DFT results

[rVV10] cubic Na₂S: energy of formation = -1.17 eV/atom; vs expt.: formation enthalpy -365 kJ/mol (298 K, thermochemical tables)
[r²SCAN+U+rVV10] PbMnInBr5 [C2/c]: energy above hull = 87 meV/atom, density = 4.57 g/cm³, formation energy with spin-orbit coupling = -0.932 eV/atom
[r²SCAN] SrLa5Al3 [P63/mcm]: volume = 31.2 Å³/atom
[r²SCAN+rVV10, for the best-conducting or the mean polarisation] Pb3SbTe2 [Immm] (remark: above a zero of ε1 at 1.60 eV that is too damped to count): energy of the lowest plasmon for the best-conducting or the mean polarisation = 5.57 eV
[r²SCAN] Al2 O5 Sn1 [No. 63]: energy of formation = -2.67 eV/atom
[DD-r²SCANH with spin-orbit coupling] NaCl-type BaSe, at the r2SCAN+rVV10 geometry: computed least direct gap = 3.55 eV; vs expt.: smallest direct gap 3.66 eV (NaCl type, single crystal, 2 K, direct gap at X point)
[r²SCAN with HSE06 band edges] Bi2 Mg1 O4 [No. 12], substitutional Sn impurity at the Bi site: zero phonon line (hole capture at charge -1) = 1.88 eV, relaxation energy (hole capture at charge -1) = 0.96 eV, mean phonon energy (hole capture at charge -1) = 42 meV, lower bound on the Huang Rhys factor (hole capture at charge -1) = 22.6, classical barrier to nonradiative capture (hole capture at charge -1) = 0.22 eV, emission peak if radiative (hole capture at charge -1) = 0.92 eV
[r²SCAN] Ba2ScSbO6 [Fm-3m]: shear modulus = 101 GPa, Young's modulus = 248 GPa
[HSE06+SOC] Mo1 Te2 [No. 187]: undoped Seebeck coefficient (600 K) = -213 μV/K, undoped Seebeck coefficient (900 K) = -187 μV/K
[r²SCAN+SOC] ScHfCo2 [P4/mmm]: magnetic anisotropy constant = 0.56 MJ/m³, magnetic anisotropy energy = 0.11 meV per magnetic atom, magnetic anisotropy field = 6.6 T, magnetic hardness parameter = 3.90, bound on the energy product = 9 kJ/m³, spin magnetisation = 0.22 T
[r²SCAN+rVV10] Al3 La4 O10 [No. 139]: bulk modulus = 200 GPa
[r²SCAN+rVV10] K2NaUSe4 [P2/m]: electron density of states mass = 9.2 m_e, effective density of conduction states at 300 K = 7e+20 per cm³, distance to the next conduction band of its spin = 0.00 eV, hole mass = 2.7 m_e, hole density of states mass = 3.6 m_e, effective density of valence states at 300 K = 1.7e+20 per cm³